r²SCAN run on B4HIr6Pr2 (Amm2, no. 38), spin-unpolarized finished: mass density = 14.54 g cm⁻³, electronic density of states at the Fermi level N(EF) = 0.355 per eV per atom
r²SCAN run on La2MgZrO6 (R-3) finished: mass density = 6.16 g cm⁻³, energy relative to competing phases = 24 meV atom⁻¹, atomisation energy per atom = 6.81 eV per atom
r²SCAN run on HfO6Zr2 (I4_1/amd, no. 141) finished: mass density = 5.92 g cm⁻³, energy relative to competing phases = 43 meV atom⁻¹, atomisation energy per atom = 7.58 eV per atom
r²SCAN run on Al8Fe4Mo (I4/mmm, no. 139) finished: mass density = 5.00 g cm⁻³, atomisation energy per atom = 4.31 eV per atom, electronic density of states at the Fermi level N(EF) = 0.417 per eV per atom
r²SCAN run on Li2Au2Si (C2/m) finished: mass density = 9.34 g cm⁻³, energy relative to competing phases = 29 meV atom⁻¹, atomisation energy per atom = 3.37 eV per atom, electronic density of states at the Fermi level N(EF) = 0.23 per eV per atom
r2SCAN+rVV10 run on Bi3Ga2Na3 (Cmcm, no. 63) finished: mass density = 6.06 g cm⁻³, energy relative to competing phases = 54 meV atom⁻¹, atomisation energy per atom = 2.39 eV per atom, electronic density of states at the Fermi level N(EF) = 0.167 per eV per atom
r2SCAN+rVV10 run on CsLuI2Cl2 (Cmcm) finished: mass density = 3.94 g cm⁻³, atomisation energy per atom = 3.78 eV per atom
GGA-PBEsol run on Heusler AlCu2Sc finished: mass density = 5.730 g cm⁻³, average nearest-neighbor distance ⟨dNN⟩ = 2.656 angstrom, lattice parameter a = 6.133 angstrom, avg. NN distance at the Sc site (8 neighbors) = 2.656 angstrom; vs expt.: a = 6.199 Å
r2SCAN+U run on BBiMnO4 (Pnma, no. 62) finished: mass density = 6.04 g cm⁻³
GGA-PBE run on Mn5Ni2O12 (P-1, no. 2) finished: mass density = 5.07 g cm⁻³, atomisation energy per atom = 4.98 eV per atom
r2SCAN+rVV10 run on Br5Ra2Tl (I4/mcm, no. 140) finished: mass density = 6.15 g cm⁻³, energy relative to competing phases = 74 meV atom⁻¹, atomisation energy per atom = 3.69 eV per atom
r2SCAN+rVV10 run on KMo3Se3 (P6_3/m, no. 176) finished: mass density = 5.92 g cm⁻³, energy relative to competing phases = -114 meV atom⁻¹, atomisation energy per atom = 4.69 eV per atom
r2SCAN+rVV10 run on Mg4Te3S (Pmm2) finished: mass density = 3.51 g cm⁻³, energy relative to competing phases = 44 meV atom⁻¹, atomisation energy per atom = 3.38 eV per atom
GGA-PBE run on AsLi2Mg (F-43m, no. 216) finished: mass density = 2.61 g cm⁻³, energy relative to competing phases = 284 meV atom⁻¹, atomisation energy per atom = 2.28 eV per atom, electronic density of states at the Fermi level N(EF) = 0.65 per eV per atom
r²SCAN run on SrPt3As (P4mm) finished: mass density = 12.81 g cm⁻³, energy relative to competing phases = 27 meV atom⁻¹, atomisation energy per atom = 5.12 eV per atom, electronic density of states at the Fermi level N(EF) = 0.62 per eV per atom
GGA-PBEsol run on Cu4Mn3O8 (P2/m, no. 10) finished: mass density = 5.16 g cm⁻³, electronic density of states at the Fermi level N(EF) = 0.49 per eV per atom
r²SCAN run on AuCa3N (Pm-3m, no. 221) finished: mass density = 4.96 g cm⁻³, energy relative to competing phases = 34 meV atom⁻¹, atomisation energy per atom = 3.74 eV per atom, electronic density of states at the Fermi level N(EF) = 0.49 per eV per atom
r²SCAN run on CuGa5Ti2 (P4/mmm, no. 123) finished: mass density = 7.16 g cm⁻³, energy relative to competing phases = -11 meV atom⁻¹, atomisation energy per atom = 3.84 eV per atom, electronic density of states at the Fermi level N(EF) = 0.27 per eV per atom
r²SCAN run on Cu3K2P2Rb (R-3m, no. 166) finished: mass density = 3.65 g cm⁻³, energy relative to competing phases = -15 meV atom⁻¹, atomisation energy per atom = 3.03 eV per atom
r²SCAN run on AsB6 (R-3m, no. 166) finished: mass density = 3.59 g cm⁻³, energy relative to competing phases = -180 meV atom⁻¹, atomisation energy per atom = 5.93 eV per atom; vs expt.: density 3.583 g/cm³ (boron carbide type, rhombohedral, 300 K, X-ray)
r²SCAN run on LiAgCrO4 (Imma) finished: mass density = 4.73 g cm⁻³, energy relative to competing phases = 42 meV atom⁻¹, atomisation energy per atom = 4.37 eV per atom
r²SCAN run on H6NaSr2Tc (Fm-3m, no. 225) finished: mass density = 4.17 g cm⁻³, energy relative to competing phases = -42 meV atom⁻¹, atomisation energy per atom = 3.03 eV per atom
r2SCAN+rVV10 run on Ge3Ir2Se3 (R-3, no. 148) finished: mass density = 8.79 g cm⁻³, energy relative to competing phases = 70 meV atom⁻¹, atomisation energy per atom = 4.88 eV per atom; vs expt.: IrGe1.5Se1.5 (alloy, skutterudite-type): density 8.89 g/cm³ (298 K, X-ray diffraction)
r2SCAN+rVV10 run on Lu2SnTe4 (C2/m, no. 12) finished: mass density = 6.99 g cm⁻³, energy relative to competing phases = 34 meV atom⁻¹, atomisation energy per atom = 4.39 eV per atom
r2SCAN+rVV10 run on ordered Rb0.2K0.8Cl (Pmmm, no. 47) finished: mass density = 2.10 g cm⁻³, atomisation energy per atom = 3.35 eV per atom
r²SCAN run on Cu2Eu3NP2 (R-3m, no. 166) finished: mass density = 7.29 g cm⁻³, energy relative to competing phases = 27 meV atom⁻¹, atomisation energy per atom = 4.27 eV per atom, electronic density of states at the Fermi level N(EF) = 1.03 per eV per atom
r²SCAN run on Cu2RbS2 (I4/mmm, no. 139) finished: mass density = 4.53 g cm⁻³, energy relative to competing phases = -17 meV atom⁻¹, electronic density of states at the Fermi level N(EF) = 0.60 per eV per atom
r2SCAN+rVV10 run on F2H2MgO4S (P2_1/c, no. 14) finished: mass density = 2.35 g cm⁻³, energy relative to competing phases = 50 meV atom⁻¹, atomisation energy per atom = 4.25 eV per atom
r²SCAN run on AgCs2F6 (Cmc2_1, no. 36) finished: mass density = 4.57 g cm⁻³, atomisation energy per atom = 3.09 eV per atom
r2SCAN+rVV10 run on CsRbFe2Te4 (C2) finished: mass density = 4.81 g cm⁻³, energy relative to competing phases = 0 meV atom⁻¹, atomisation energy per atom = 3.33 eV per atom
r²SCAN run on B4BeTi2 (Immm, no. 71) finished: mass density = 3.80 g cm⁻³, energy relative to competing phases = 562 meV atom⁻¹, atomisation energy per atom = 5.81 eV per atom, electronic density of states at the Fermi level N(EF) = 0.27 per eV per atom
r²SCAN run on α-LiMgN (F-43m, no. 216), spin-unpolarized finished: mass density = 2.47 g cm⁻³, atomisation energy per atom = 3.47 eV per atom; vs expt.: LiMgN (antifluorite type): density 2.41 g/cm³